Simulation summary

MgCuAu4Al2 (R-3m) by r2SCAN → density of electronic states at ε_F 0.24 per eV per atom
FeB-type HfSi (Pnma) by vdW-DF2 → volume 18 Å³ per atom [observed: volume = 16.97 Å³/atom (diffraction)]